According to LDA, NbTaP2 [P4/mmm] has a calculated band gap of 0.00 eV.

According to r2SCAN, OsCrBa2O6 [P-6m2] has a calculated band gap of 1.22 eV.

At the r²SCAN+U level, Fe6O(PO4)4(OH)2·H2O [C2] shows a calculated band gap of 0.83 eV.

According to r²SCAN+U, FeB2O3F2 [Cmc2_1] has a calculated band gap of 3.45 eV.

At the GW (G0W0 from PBEsol) level, YAlN2 [R3m] shows a calculated band gap of 2.64 eV.

At the PBE level, Hf5Ca2O12 [P1] shows a calculated band gap of 4.24 eV.

At the HSE06 level, Li2RbAs [Pmmn] shows a calculated band gap of 1.25 eV.

According to r2SCAN, ZnBeCu2 [Fm-3m] has a calculated band gap of 0.00 eV.

According to HSE06@PBE, cubic strontium chloride (+3% equibiaxial strain in (001)) has a calculated band gap of 6.29 eV. In experiments on unstrained SrCl2 (Fm-3m), the band gap is 7.5 eV (Cl K and L2).

At the HSE06 level, SnHgTl2Te4 [I-42m] shows a calculated band gap of 0.46 eV.

According to r²SCAN+U, LiRbO [Cmce] has a calculated band gap of 3.07 eV.

At the HSE06 level, Si2N2IBr [Pc] shows a calculated band gap of 4.53 eV.

At the HSE06 level, SnZn3O2N2 [Pm] shows a calculated band gap of 0.84 eV.

At the PBEsol level, SnCo3V3GeSi2 [Pm] (remark: doubtful: the gap is so narrow that the bands may be crossed or inverted) shows a calculated band gap of 0.07 eV.

According to WC, antifluorite lithium selenide has a calculated band gap of 2.81 eV.

According to GW (G0W0 from PBEsol), B1 lithium chloride has a calculated band gap of 9.08 eV. As measured, it has a band gap of 9.4 eV (rock salt, mostly low-temperature values).

According to PBEsol, Hf2ZrC3 [Immm] has a calculated band gap of 0.00 eV.

At the AM05 level, rutile SnO2 [P42/mnm] (+1% uniaxial strain along [001], other dimensions held) shows a calculated band gap of 0.18 eV. When SnO2 (P42/mnm) is measured, the band gap is 3.6 eV (n-type).

At the r2SCAN level, HfNa2Sb2 [P-3m1] shows a calculated band gap of 0.00 eV.

At the HSE06 level, cadmium carbonate [R3m] shows a calculated band gap of 2.95 eV.

At the HSE06 level, ZnRb6S4 [P6_3mc] shows a calculated band gap of 2.75 eV.

At the HSE06 level, Ag2SrS2 [I4_1/amd] shows a calculated band gap of 2.96 eV.

According to GW (G0W0 from r²SCAN), TiSr3O5 [P4/mmm] (start: r²SCAN) has a calculated band gap of 4.28 eV.

At the HSE06+D3 level, LuTlO2 [R-3m] shows a calculated band gap of 2.41 eV.